Computed values

[r²SCAN] KBPO4F [Cc]: Raman shift Δν̃ of the most intense peak = 587 cm^-1, percentage of the total Raman spectral area in the strongest line = 21, absolute Raman scattering efficiency of the strongest line = 14 ×10⁻⁹ per cm per sr, total Raman scattering efficiency = 68 ×10⁻⁹ per cm per sr, mean optical dielectric constant = 2.24
[r²SCAN] β-zinc metaphosphate: Raman shift Δν̃ of the most intense peak = 1206 cm^-1, percentage of the total Raman spectral area in the strongest line = 20, absolute Raman scattering efficiency of the strongest line = 33 ×10⁻⁹ per cm per sr, total Raman scattering efficiency = 160 ×10⁻⁹ per cm per sr, mean optical dielectric constant = 2.48
[r²SCAN] AgAlGeO4 [I-4]: Raman shift Δν̃ of the most intense peak = 423 cm^-1, percentage of the total Raman spectral area in the strongest line = 51, absolute Raman scattering efficiency of the strongest line = 110 ×10⁻⁹ per cm per sr, total Raman scattering efficiency = 220 ×10⁻⁹ per cm per sr, mean optical dielectric constant = 3.05
[r²SCAN] CaAg2TiS4 [I-42m]: Raman shift Δν̃ of the most intense peak = 376 cm^-1, percentage of the total Raman spectral area in the strongest line = 40, absolute Raman scattering efficiency of the strongest line = 3000 ×10⁻⁹ per cm per sr, total Raman scattering efficiency = 7500 ×10⁻⁹ per cm per sr, mean optical dielectric constant = 6.45
[r²SCAN] monoclinic zinc molybdate [P2/c]: Raman shift Δν̃ of the most intense peak = 879 cm^-1, percentage of the total Raman spectral area in the strongest line = 39, absolute Raman scattering efficiency of the strongest line = 1900 ×10⁻⁹ per cm per sr, total Raman scattering efficiency = 4900 ×10⁻⁹ per cm per sr, mean optical dielectric constant = 5.47
[r2SCAN+rVV10 and r2SCAN] SrLaAsS [R3m]: Raman shift Δν̃ of the most intense peak = 171 cm^-1, percentage of the total Raman spectral area in the strongest line = 82, absolute Raman scattering efficiency of the strongest line = 5700 ×10⁻⁹ per cm per sr, total Raman scattering efficiency = 7000 ×10⁻⁹ per cm per sr, mean optical dielectric constant = 7.63
[r²SCAN] Ba2(NO3)(OH)3 [P-62m]: Raman shift Δν̃ of the most intense peak = 1086 cm^-1, percentage of the total Raman spectral area in the strongest line = 40, absolute Raman scattering efficiency of the strongest line = 51 ×10⁻⁹ per cm per sr, total Raman scattering efficiency = 130 ×10⁻⁹ per cm per sr, mean optical dielectric constant = 2.75
[r²SCAN] delafossite CuLaO2: Raman shift Δν̃ of the most intense peak = 302 cm^-1, percentage of the total Raman spectral area in the strongest line = 91, absolute Raman scattering efficiency of the strongest line = 310 ×10⁻⁹ per cm per sr, total Raman scattering efficiency = 350 ×10⁻⁹ per cm per sr, mean optical dielectric constant = 4.57
[r²SCAN] orthorhombic CuNd2RbS4 [Cmcm]: Raman shift Δν̃ of the most intense peak = 122 cm^-1, percentage of the total Raman spectral area in the strongest line = 28, absolute Raman scattering efficiency of the strongest line = 690 ×10⁻⁹ per cm per sr, total Raman scattering efficiency = 2400 ×10⁻⁹ per cm per sr, mean optical dielectric constant = 5.89
[r²SCAN] LiAlAs2O7 [C2]: Raman shift Δν̃ of the most intense peak = 886 cm^-1, percentage of the total Raman spectral area in the strongest line = 18, absolute Raman scattering efficiency of the strongest line = 66 ×10⁻⁹ per cm per sr, total Raman scattering efficiency = 370 ×10⁻⁹ per cm per sr, mean optical dielectric constant = 3.08
[r²SCAN] Cs3VO(CO3)(O2)2 [Cm]: Raman shift Δν̃ of the most intense peak = 488 cm^-1, percentage of the total Raman spectral area in the strongest line = 14, absolute Raman scattering efficiency of the strongest line = 49 ×10⁻⁹ per cm per sr, total Raman scattering efficiency = 340 ×10⁻⁹ per cm per sr, mean optical dielectric constant = 2.66
[r²SCAN] C15 Co2Hf [Fd-3m]: Raman shift Δν̃ of the most intense peak = 137 cm^-1
[r2SCAN+rVV10 and r2SCAN] rhombohedral P2Se6Te [R3]: Raman shift Δν̃ of the most intense peak = 142 cm^-1, percentage of the total Raman spectral area in the strongest line = 33, absolute Raman scattering efficiency of the strongest line = 22000 ×10⁻⁹ per cm per sr, total Raman scattering efficiency = 68000 ×10⁻⁹ per cm per sr, mean optical dielectric constant = 10.29
[r²SCAN] orthorhombic yttrium orthoaluminate [Pnma]: Raman shift Δν̃ of the most intense peak = 343 cm^-1, percentage of the total Raman spectral area in the strongest line = 24, absolute Raman scattering efficiency of the strongest line = 34 ×10⁻⁹ per cm per sr, total Raman scattering efficiency = 140 ×10⁻⁹ per cm per sr, mean optical dielectric constant = 3.84 [experiment: electronic permittivity 3.625 (orthorhombic distorted perovskite (Pbnm), single crystal, along b, 300 K, spectroscopic ellipsometry)]